Calculated properties

According to r2SCAN+rVV10, Co(CH4N2S)2(SCN)2 (P-1, triclinic) has a closest N–H contact distance of 1.01 Å, a closest C–N contact distance of 1.18 Å, a closest C–S contact distance of 1.62 Å and a closest Co–N contact distance of 1.99 Å.

At the r²SCAN level, Al5C3N (P6_3mc, hexagonal) shows a position of the strongest Raman peak of 892 cm-1, an integrated intensity of the strongest Raman line as a percentage of the total of 57, a Raman scattering efficiency of the most intense mode of 1000 ×10⁻⁹ per cm per sr, a Raman efficiency (total) of 1800 ×10⁻⁹ per cm per sr and an average electronic dielectric constant of 6.48.

At the r²SCAN level, YMg2Ag4Zn (R-3m, rhombohedral) shows an unscreened free-carrier plasma energy ħω_p of 5.99 eV, a lowest plasmon energy ħω_pl of 9.20 eV, a plasmonic figure of merit −ε′/ε″ at 633 nm of 0.99, a solar absorptance α_s (opaque) of 26 %, a daylight transmittance of a 10 nm film of 37 % and a hyperbolic bandwidth of 0.00 eV.

According to optB88-vdW, TiP2S6 (R3, rhombohedral) has a cell volume per atom of 22 A^3/atom. In the lab, TiP2S6 (Fdd2) shows a volume of 24.13 Å³/atom (diffraction).

At the r²SCAN level, Sr3Pd6Al2 (Im-3m, cubic) shows an average Bader volume of Sr of 19.9 Å³, an average Bader volume of Pd of 23.6 Å³ and an average Bader volume of Al of 12.7 Å³.

At the r2SCAN+rVV10 level, Ba3Sb2S7 (C2/c, monoclinic) shows a sulfur 3p band centre (filled states only, valence band top at zero) of -1.86 eV.

At the r2SCAN+rVV10 level, La5Sb3 (P6_3/mcm, hexagonal) shows a cell volume per atom of 33 A^3/atom.

According to r²SCAN, CrPd14As (Amm2, orthorhombic) has a local magnetic moment on Cr of 3.27 μB and a local magnetic moment on As of -0.04 μB.

According to r²SCAN, Hf3Co2Ni (Cmmm, orthorhombic) has a resistivity–mean free path product along the worst axis of 49.1 ×10⁻¹⁶ Ω m² and a spin polarization of the current of -5 %.

According to WC, TiCrIr6 (P4/mmm, tetragonal) has a density of states N(E) averaged over approximately E_F ± 0.4 eV of 0.746 states/eV per atom, a spin polarisation near the Fermi level of 25.62 % and a maximum atom-resolved spin moment of 1.033 μB.

According to r2SCAN+rVV10 with HSE06 band edges, the point defect F_O in ZrMo2O8 (C2/m, monoclinic) (Wyckoff position 4i (0.39, 0, 0.63)) (remark: further charges may be stable) has a PL band width W(300 K) for hole capture by the 0 state of 0.71 eV.

According to r²SCAN, PtInF6 (P-1) (at 300 K) has a 50% quantile of the κ_L-weighted phonon frequency distribution for a 100 nm grain size of 56 cm-1 and a 90% quantile of the κ_L-weighted phonon frequency distribution for a 100 nm grain size of 132 cm-1.

At the r²SCAN level, Nb5Se4(100) surface (I4/m, tetragonal) (Se termination above Nb) shows a surface relaxation Δz of the outer Se atoms (relative to the slab center, outward positive) of 0.41 Å.

According to GW (G0W0 from r2SCAN), ZnGaPS (R3m, rhombohedral) has a calculated min. direct gap of 3.04 eV, a QP weight at the VBM of 0.78, a QP weight at the CBM of 0.80, a calculated band-gap energy (incl. SOC) of 3.00 eV and a calculated E_g^dir (with SOC) of 3.02 eV.

At the HSE06 level, LiScO2 (I4_1/amd, tetragonal) shows a calculated min. direct gap of 5.78 eV and a calculated band-gap energy (incl. SOC) of 5.75 eV.

According to r2SCAN+rVV10 and r2SCAN, C8H6CdClN3O3S (P2_1, monoclinic) has a 11 component of the elastic stiffness tensor in Voigt notation of 36.6 GPa, a 12 component of the elastic stiffness tensor in Voigt notation of 17.2 GPa, a 13 component of the elastic stiffness tensor in Voigt notation of 30.4 GPa, a 22 component of the elastic stiffness tensor in Voigt notation of 45.6 GPa, a 23 component of the elastic stiffness tensor in Voigt notation of 17.9 GPa and a 33 component of the elastic stiffness tensor in Voigt notation of 50.5 GPa.

At the r2SCAN + SOC level, NdIrSi3 (I4mm, tetragonal) (remark: The undoped crystal's own electrons and holes change the coefficient by 10 μV/K or more up to 10²¹ per cm³ at 300 K, up to 10²¹ at 600 K and up to 10²¹ at 900 K, and the second set's often at heavier doping and lower temperature too. Those values hang on the overlap, and on giving electrons and holes the same relaxation time. In the DFT code and without spin-orbit coupling, HSE06 gives these bands no gap) shows an intrinsic a-axis thermopower at 300 K of 1 μV/K, an intrinsic a-axis thermopower at 600 K of 2 μV/K, an intrinsic a-axis thermopower at 900 K of 2 μV/K, an intrinsic Seebeck coefficient along the c axis at 300 K of 3 μV/K, an intrinsic Seebeck coefficient along the c axis at 600 K of 7 μV/K and an intrinsic Seebeck coefficient along the c axis at 900 K of 13 μV/K.

At the r²SCAN level, BaCaGa2Al2 (P-3m1, trigonal) shows a shear modulus G of 31.3 GPa, a modulus of elasticity in tension of 75.6 GPa, a Poisson ratio of 0.21, a ρ of 3.86 g/cm3, a bulk modulus of elasticity of 40.2 GPa and a universal anisotropy index A^U of 0.68.

According to r²SCAN, Ru2GaGe (Fm-3m, cubic) has an interband imaginary permittivity ε″ at 3 eV of 13 and an interband imaginary permittivity ε″ at 5 eV of 6.8.

According to r²SCAN, Ba2IrCuAl4(010) surface (Amm2, orthorhombic) (Ba2IrCuAl4 termination above Ba2IrCuAl4) has a surface relaxation Δz of the outer Ir atoms (relative to the slab center, outward positive) of -0.19 Å, a surface relaxation Δz of the outer Al atoms (relative to the slab center, outward positive) of 0.01 Å and a surface relaxation Δz of the outer Cu atoms (relative to the slab center, outward positive) of -0.14 Å.

At the r²SCAN level, Nb3Sn/ZnTe(001) shows an interfacial energy per unit area (γ_int) of 0.82 J/m^2.

At the r2SCAN+U level, huntite-type GdFe3(BO3)4 shows a maximum integrated spin magnetization within an atomic sphere of 6.90 μB.

At the r2SCAN+rVV10 level, Pd(111) on a LiGaO2(100) (β-NaFeO2 type) substrate shows a vertical distance across the interface of 2.06 Å.

According to r²SCAN, Hf2AuAl2 (P4/mbm, tetragonal) has a calculated bandgap energy of 0.0 eV.